DFT results

Formula, Space group, Case, expt., Method, Remark, Result
InTeI, "Pmmn, no. 59", -, -, r2SCAN+rVV10, without LO-TO splitting, highest-frequency Γ mode without LO–TO splitting 164 1/cm
AlB2-type TaB2, P6/mmm, at 3 GPa, "TaB2 (AlB2-type hexagonal, P6/mmm): bulk modulus = 336.3 GPa (powder, equation of state from high-pressure X-ray diffraction)", PBEsol, -, K0 332 GPa
GaAlO3, R3c, -, -, r2SCAN, -, net magnetic moment μ 0.00 μB/atom
VBr3, "P63/mcm, no. 193", -, "VBr3 (R-3): density = 4.2 g/cm³ (293 K, pyknometry), cohesive energy = 3.36 eV per atom (heats of formation)", r2SCAN+rVV10, -, calculated density 4.32 g/cc; decomposition energy (negative if stable) 27 meV atom⁻¹; cohesion energy 3.48 eV/atom
KAuTe, "P63/mmc, no. 194", -, -, PBE+D3, -, E_form -0.63 eV/atom
KScO2, "R-3m, no. 166", -, -, LDA, -, K0 120 GPa
TaNbW2, "P4/mmm, no. 123", -, -, MACE-MPA-0 (machine-learned potential), without LO-TO splitting, highest-frequency Γ mode without LO–TO splitting 221 1/cm
NaLa2FeO6, "R-3, no. 148", -, -, r2SCAN+U, -, net magnetic moment μ 0.00 μB/atom